elemental silicon (space group Cm, #8)
functional: r2SCAN
volume: 21.4 Å³ per atom
expt.: Si (Fd-3m): volume 20.02 Å³/atom (298 K, diffraction)

ordered Ba₀.₅Ca₀.₅Se₃ (space group Amm2, #38)
functional: r2SCAN+rVV10
volume: 30.2 Å³ per atom

KAl2(PO4)2F·4H2O (space group Pba2)
functional: r2SCAN+rVV10
volume: 9.5 Å³ per atom
expt.: volume 9.66 Å³/atom (diffraction)

EuPa₂O₆ (space group P3̄m1, #164)
functional: r2SCAN
volume: 13.7 Å³ per atom

ScMgRuSb (space group F4̄3m, #216)
functional: r2SCAN
volume: 18.5 Å³ per atom

CaMo₂O₄ (space group I4̄m2, #119)
functional: HSE06
volume: 12.0 Å³ per atom

NiPdSn (space group P2₁/m, #11)
functional: r2SCAN
volume: 15.6 Å³ per atom

Ag6Si (space group P4/mmm)
functional: r2SCAN
volume: 17.7 Å³ per atom

BaPtSn (space group P6̄m2, #187)
functional: WC
volume: 28.4 Å³ per atom

ScRu₂P₂ (space group I4/mmm, #139)
functional: LDA
volume: 14.2 Å³ per atom

PdNO₂F₆ (space group Cmmm, #65)
functional: r2SCAN+D3(BJ)
volume: 12.1 Å³ per atom

GaIn4As3Sb2 (space group R3m)
functional: PBEsol
volume: 29.5 Å³ per atom

RhPt₂Sn₄ (space group C2/m, #12)
functional: HISS
volume: 20.4 Å³ per atom

dizinc stannate (space group Cmmm, #65)
functional: r2SCAN
volume: 11.7 Å³ per atom

Y5Si3H (space group P63/mcm)
functional: r2SCAN
volume: 21.6 Å³ per atom

La₅Ge₃ (space group P6₃/mcm, #193)
functional: r2SCAN
volume: 30.7 Å³ per atom

RhNi₄ (space group I4/mmm, #139), -1% biaxial strain in the (001) plane
functional: r2SCAN
volume: 11.2 Å³ per atom

K3Pb2USe6 (space group C2/m)
functional: r2SCAN+rVV10
volume: 30.4 Å³ per atom

NiRhIrPd (space group P4mm, #99)
functional: r2SCAN
volume: 13.4 Å³ per atom

Ti₂MnRh₂PdGa₂ (space group P4̄m2, #115)
functional: r2SCAN
volume: 13.8 Å³ per atom

WTi₃O₈ (space group Immm, #71), -2.4% biaxial strain in the (001) plane
functional: PBEsol
remark: doubtful
volume: 10.2 Å³ per atom

TaCoGa (space group P6̄2m, #189)
functional: r2SCAN
volume: 14.0 Å³ per atom

Cs₄Al₂O₄(O₂) (space group C2/m, #12)
functional: r2SCAN0
volume: 21.4 Å³ per atom

Sr₃Ca₂Al₅Sn (space group P6̄m2, #187)
functional: r2SCAN
volume: 27.6 Å³ per atom